{"formula": "V2O5", "sg": "No. 55", "xc": "r2SCAN meta-GGA", "length of lattice vector a [angstrom]": 4.864, "unit-cell parameter b [angstrom]": 12.11, "c lattice constant [angstrom]": 3.231, "mass per unit volume [g/cm^3]": 3.174, "avg. NN distance rNN [angstrom]": 1.697, "d_min(O–first shell) [angstrom]": 1.629, "lab value": "V2O5 (Pmmn): density 3.36 g/cm³ (293 K)"}
{"formula": "AgTeS2", "sg": "No. 31", "case": "under an applied pressure of 2 GPa", "xc": "vdW-DF-C09", "mean density of states in a window of roughly ±0.2 eV centred on EF [states/eV per atom]": 0.232}
{"formula": "Th2PON", "sg": "No. 156", "xc": "r2SCAN meta-GGA", "ab-plane hole mass [m_0]": 1.2, "hole mass parallel to the c-axis [m_0]": 1.7}
{"formula": "Ag2PdPt3S8", "sg": "No. 10", "xc": "r2SCAN meta-GGA", "elastic stiffness constant C46 [GPa]": -8.2}
{"formula": "Sr2Zn", "sg": "No. 12", "xc": "r2SCAN meta-GGA", "E_f [eV/atom]": -0.11}
{"formula": "CuV2Te2O10", "sg": "No. 2", "xc": "r2SCAN meta-GGA", "conduction-band effective mass [m_0]": 7.60}
{"formula": "PbI2", "case": "sheet, -0.5% biaxial strain in its plane", "xc": "HSE06@PBE", "calculated direct gap Eg,dir [eV]": 3.572}
{"formula": "BiInCl6", "sg": "No. 5", "xc": "r²SCAN+rVV10", "conduction-band effective mass [m_0]": 1.90}
{"formula": "Ba2Pd4InBi3", "sg": "No. 115", "xc": "r²SCAN+rVV10", "E_f [eV/atom]": -0.70}
{"formula": "Ba2ZnSi2S7", "sg": "No. 15", "xc": "r²SCAN+rVV10", "energy above the convex hull [meV atom⁻¹]": 12, "cohesive energy Ec [eV/atom]": 4.58, "mass per unit volume [g/cm^3]": 3.42}
{"formula": "K2SrCu(NO2)6", "sg": "No. 69", "case": "(100) slab, outermost layer half a plane of K2O4, subsurface N, from the bulk band edges", "xc": "HSE06 hybrid DFT", "surface electron affinity χ [eV]": 3.49}
{"formula": "BaY2O2", "sg": "I4/mmm", "xc": "r2SCAN meta-GGA", "ρ0λ along c [10⁻¹⁶ Ω m²]": 73.07}
{"formula": "TaPd5Au2", "sg": "No. 139", "xc": "r2SCAN meta-GGA", "free-carrier plasma frequency [eV]": 3.86, "√⟨v_F²⟩ [×10⁵ m/s]": 5.07, "ρ·λ [×10⁻¹⁶ Ω m²]": 18.8, "smallest principal plasma frequency [eV]": 3.68, "largest principal value of ωp [eV]": 3.94, "electrical resistivity times electron mean free path (ρ·λ) for transport along the best axis [×10⁻¹⁶ Ω m²]": 17.4}
{"formula": "Sr2MgAu4In3", "sg": "No. 115", "xc": "r2SCAN meta-GGA", "calculated band-gap energy (incl. SOC) [eV]": 0.00}
{"formula": "AgScSe2", "sg": "No. 164", "xc": "r²SCAN + SOC", "hole-band spin splitting [meV]": 0.00, "spin-splitting coefficient αVB [eV Å]": 0.00, "magnitude of the conduction-band spin splitting [meV]": 0.00, "spin-splitting coefficient α for conduction electrons [eV Å]": 0.00}
{"formula": "ordered RhZn2Ge0.5Si0.5", "sg": "No. 187", "xc": "AM05", "remark": "doubtful: it includes the strain energy of another functional's geometry", "E_f [eV/atom]": -0.37}
{"formula": "antiperovskite Ca3SnO", "sg": "No. 221", "xc": "DFT (PBEsol)", "average volume per atom [Å³ per atom]": 21.9, "lab value": "volume 22.59 Å³/atom (diffraction)"}
{"formula": "Mg5NiO6", "sg": "No. 12", "xc": "HSE06 hybrid DFT", "maximum absolute site-projected moment within Ni spheres [μB]": 1.71}
{"formula": "a-Al2O3–SiO2–HfO2–ZrO2 (21.2 mol% Al2O3, 32.7 mol% SiO2, 27.9 mol% HfO2, 18.2 mol% ZrO2)", "xc": "r2SCAN meta-GGA", "remark": "a learned potential made the glass", "low-frequency dielectric constant": 11.506}
{"formula": "AcZrO2N", "sg": "No. 33", "xc": "r2SCAN meta-GGA", "mass per unit volume [g/cm^3]": 8.17, "cohesive energy Ec [eV/atom]": 6.98}
{"formula": "Na2Mn(SO4)2·2H2O", "sg": "P21/c", "xc": "r²SCAN+U", "Na a-axis RMS displacement at 298 K [angstrom]": 0.140, "r.m.s. amplitude of vibration of sodium parallel to the b axis at 298 K [angstrom]": 0.176, "√⟨u_c²⟩ of Na at 298 K [angstrom]": 0.159, "Mn a-axis RMS displacement at 298 K [angstrom]": 0.109, "r.m.s. amplitude of vibration of manganese parallel to the b axis at 298 K [angstrom]": 0.112, "√⟨u_c²⟩ of Mn at 298 K [angstrom]": 0.105}
{"formula": "Cr2MnPt9", "sg": "No. 123", "xc": "r2SCAN meta-GGA", "orbital-resolved DOS at EF for Cr 3d (eV⁻¹ per Cr atom)": 1.13, "orbital-resolved DOS at EF for Mn 3d (eV⁻¹ per Mn atom)": 0.18, "orbital-resolved DOS at EF for Pt 5d (eV⁻¹ per Pt atom)": 0.92}
{"formula": "BeHF", "sg": "I212121", "case": "-2% biaxial strain in the (100) plane", "xc": "r2SCAN meta-GGA", "calculated direct gap Eg,dir [eV]": 7.143}
{"formula": "Ti5C4O", "sg": "No. 166", "case": "(0001) slab, outermost layer half a plane of O, subsurface Ti", "xc": "r2SCAN meta-GGA", "Δz of surface O (positive away from the slab center) [angstrom]": -0.28}